Experimental results

CaCO3 (Pnma, 20 atoms per cell, diffraction) by measurement -> conventional cell volume 227.1 Å³, or 11.35 Å³ per atom
LaCu6 (Pnma, Z = 4, diffraction) by measurement -> conventional cell volume 433.2 Å³, or 15.47 Å³ per atom
Na7AlH2C4O12F4 (P-1, Z = 1, diffraction) by measurement -> conventional cell volume 329.4 Å³, or 10.98 Å³ per atom
NaVGe2O6 (C2/c, Z = 4, diffraction) by measurement -> conventional cell volume 464 Å³, or 11.60 Å³ per atom
(NbSe4)3I (tetragonal, P4/mnc, 64 atoms per cell) by measurement -> conventional cell volume 1722 Å³, or 26.91 Å³ per atom
SrFe2As2 (I4/mmm, 10 atoms per cell, diffraction) by measurement -> conventional cell volume 190.4 Å³, or 19.04 Å³ per atom
Pd (face-centred cubic, Fm-3m, 4 atoms per cell, 293.15 K, time-of-flight neutron powder diffraction) by measurement -> conventional cell volume 58.88 Å³, or 14.72 Å³ per atom
MgS (cF8, Fm-3m, Z = 4) by measurement -> conventional cell volume 139.8 Å³, or 17.47 Å³ per atom